Calculated properties

Crystal & Symmetry & System & Theory & Remark & Result & experiment \\
\hline
HfCrPd6 & P4/mmm & - & PBEsol+SOC & - & magnetic moment 0.3 μB per atom & - \\
Mg8ZnN6 & P63/mcm & - & r2SCAN & has imaginary modes; without LO-TO splitting & highest zone-center phonon 670 cm⁻¹ & - \\
Mg5 Rh3 & I4/mmm & - & r2SCAN & metallic, and in good metals electrons carry most of the heat & bulk over shear modulus 1.92; longitudinal sound speed 5.41 km/s; transverse sound speed 3.00 km/s; mean sound speed 3.34 km/s; Debye temperature 395 K; minimum lattice thermal conductivity 1.0 W/(m K) & - \\
scandia & P63/mmc & at the lattice parameters of Ga2O3 & r2SCAN & - & elastic constant C33 469.4 GPa; elastic constant C44 67.87 GPa; Poisson's ratio (Hill average) 0.413; longitudinal speed of sound in a polycrystal 9.951 km/s; transverse speed of sound in a polycrystal 3.824 km/s; elastic Debye temperature 594.2 K & unstrained Sc2O3 (Ia-3): Poisson's ratio = 0.288 (polycrystal, 99.8% dense, ultrasonic pulse-echo), longitudinal speed of sound = 8.803 km/s (polycrystal, 99.8% dense, ultrasonic pulse-echo), transverse speed of sound = 4.801 km/s (polycrystal, 99.8% dense, ultrasonic pulse-echo) \\
La6 Mg1 S14 Sn2 & P3 & - & r2SCAN & - & energy above hull 0.0 meV/atom; cohesive energy 5.12 eV/atom; density 4.55 g/cm³; formation energy with spin-orbit coupling -1.938 eV/atom & - \\
O6 Rh1 Sr2 Ta1 & I4/m & CB electrons & r²SCAN+SOC & - & highest power factor over relaxation time (300 K) 16 ×10¹⁰ W/(m K² s); highest power factor over relaxation time (600 K) 45 ×10¹⁰ W/(m K² s); highest power factor over relaxation time (900 K) 76 ×10¹⁰ W/(m K² s) & - \\
Ba3CaO4 & Amm2 & electrons & r²SCAN+SOC & - & highest power factor over relaxation time (with a coefficient of at least 100 microvolt per K, 300 K) 4.1 ×10¹⁰ W/(m K² s); highest power factor over relaxation time (with a coefficient of at least 100 microvolt per K, 600 K) 27 ×10¹⁰ W/(m K² s) & - \\
As3 Sb1 Si2 Zn2 & C2 & P replacing Si & DD-RSH-CAM & - & transition level above valence band (+1/0) 1.12 eV; transition level below conduction band (+1/0) 0.28 eV; transition level above valence band (0/-1) 1.37 eV & - \\
As4 Ca3 Ga2 & Pnnm & - & r²SCAN+SOC & The undoped crystal's own electrons and holes change the coefficient by 10 μV/K or more up to 10¹⁸ per cm³ at 600 K and up to 10¹⁹ at 900 K, and the second set's often at heavier doping and lower temperature too. Those values, of which some even have their sign reversed, hang on the gap, and on giving electrons and holes the same relaxation time. r2SCAN usually makes a gap too narrow. HSE06 gives these bands a gap of 0.77 eV & undoped conductivity over relaxation time (a, 300 K) 3.3e-05 ×10¹⁸ per Ω m s; undoped conductivity over relaxation time (a, 600 K) 0.012 ×10¹⁸ per Ω m s; undoped conductivity over relaxation time (a, 900 K) 0.12 ×10¹⁸ per Ω m s; undoped conductivity over relaxation time (b, 300 K) 1.6e-05 ×10¹⁸ per Ω m s; undoped conductivity over relaxation time (b, 600 K) 0.0080 ×10¹⁸ per Ω m s; undoped conductivity over relaxation time (b, 900 K) 0.087 ×10¹⁸ per Ω m s & - \\
Ga1 Pt1 Ta1 & P63/mmc & - & r2SCAN & - & volume 16 Å³ per atom & - \\
P1 Pd6 Te2 & I4mm & - & TM & doubtful: it includes the strain energy of another functional's geometry & formation energy -0.3 eV per atom & - \\
VPdPtAu & P4mm & - & r2SCAN & - & largest spin moment within a sphere 1.46 μB & - \\
Al1 As3 B1 Ga1 & P3m1 & - & PET-OMat-S (machine-learned potential) & - & lowest optical phonon at the zone centre (negative if imaginary) 59.17 cm⁻¹; mean lattice thermal conductivity at 300 K 20.10 W/(m K); lattice thermal conductivity across the c axis at 300 K 21.63 W/(m K); lattice thermal conductivity along the c axis at 300 K 17.04 W/(m K); mean lattice thermal conductivity at 300 K with a single isotope of each element 20.37 W/(m K) & - \\
Mg1 Ni1 Sn1 & F-43m & - & r2SCAN & - & interband ε2 (0.5 eV) 54; interband ε2 (0.75 eV) 28; interband ε2 (1 eV) 9.5; interband ε2 (1.25 eV) 5.5; interband ε2 (1.5 eV) 7.3; interband ε2 (2 eV) 7.9 & - \\
Li2La3CmSb2O12 & P1 & - & r2SCAN & - & electron density of states mass 0.94 m_e; effective density of conduction states at 300 K 2.3e+19 per cm³; distance to the next conduction band of its spin 0.11 eV; distance to the conduction bottom of the other spin 0.06 eV; hole mass 14 m_e; hole density of states mass 9.9 m_e & - \\
Ni1 Sb5 V3 & P-3m1 & - & r²SCAN+rVV10 & - & formation energy 0.0 eV per atom & - \\
CdBeTe2 & I-42d & Te on Cd's site & HSE06 & - & transition level above valence band (+2/+1) 0.09 eV; transition level below conduction band (+2/+1) 2.65 eV; transition level above valence band (+1/0) 0.49 eV; transition level below conduction band (+1/0) 2.24 eV; transition level above valence band (0/-1) 1.61 eV; transition level below conduction band (0/-1) 1.12 eV & - \\
Al1 La2 Ru3 & P63/mmc & - & r²SCAN+SOC & - & orbital moments (spins along c, La) -0.002 μB & - \\
Ru2Rh3Pt3 & Immm & - & r2SCAN & - & colour CIELAB (L*) 91; colour CIELAB (a*) 0.00; colour CIELAB (b*) 2; colour CIELAB (C*) 2 & - \\
ternary skutterudite Ge3Ir2S3 & - & P replacing S, frac. coords [0.05, 0.6, 0.1], Wyckoff symbol 18f & r²SCAN with HSE06 band edges & - & transition level above valence band (0/-1) 0.01 eV; transition level below conduction band (0/-1) 1.58 eV & - \\
F5 Mn3 O1 & P1 & - & r²SCAN+U & - & mean Bader charge (Mn) 1.75 e; mean Bader charge (O) -1.19 e; mean Bader charge (F) -0.81 e & - \\
In3AsP2 & Cc & P vacancy, site 4a at 0.38 0.42 0.13 & DD-RSH-CAM & further charges may be stable & transition level above valence band (+3/+1) 0.10 eV; transition level below conduction band (+3/+1) 1.02 eV; transition level above valence band (+1/-1) 0.89 eV; transition level below conduction band (+1/-1) 0.23 eV & - \\
Ag3 La4 Si1 & P4/mmm & - & r2SCAN & - & unscreened plasma energy of free electrons 3.15 eV; least unscreened plasma energy over polarisations 2.24 eV; lowest plasmon 11.24 eV; sunlight absorbed by an opaque piece 43 %; daylight through a 10 nm film 29 %; width of hyperbolic range 0.00 eV & - \\
C20H30Br2Th & Fmm2 & - & HSE06 & - & calculated band gap 4.0 eV & - \\
Ag1 Ba1 In1 P2 & I-4m2 & - & HSEsol & - & formation energy -0.6 eV per atom & - \\
a-Hf25.6Mg8.8Lu2.2O63.4 & - & - & r2SCAN & a learned potential made the glass & static dielectric constant 17.851 & - \\
Be2 Cd1 Hg1 S4 & I-4 & - & r2SCAN & - & lowest optical phonon at the zone centre (negative if imaginary) 58.98 cm⁻¹; mean lattice thermal conductivity at 300 K 3.685 W/(m K); lattice thermal conductivity across the c axis at 300 K 3.961 W/(m K); mean lattice thermal conductivity at 300 K with a single isotope of each element 3.738 W/(m K) & - \\
NbTe3 & Cmcm & - & PBEsol+SOC & - & phonon energy below which half of the resistivity at 77 K lies 11 meV & - \\
Pt2 Se3 & C2/m & - & r2SCAN & - & shear modulus 16 GPa; Young's modulus 44 GPa & - \\
Cu7 Ni1 Zn4 & P-1 & - & r2SCAN & - & nearest neighbours (Cu–Zn) 2.50 Å; nearest neighbours (Ni–Zn) 2.50 Å; nearest neighbours (Cu–Cu) 2.52 Å & - \\
film of cubic TaC(100) on tetragonal SnO2(100) & - & - & r²SCAN+rVV10 & - & shortest distance across 2.08 Å; interface dipole -2.20 eV & - \\
In1 N1 Ti2 & P63/mmc & - & r2SCAN & - & absorption of a small sphere in water (400 to 700 nm) 15 μm²/μm³; absorption of a small sphere in water (700 to 1350 nm) 4.8 μm²/μm³ & - \\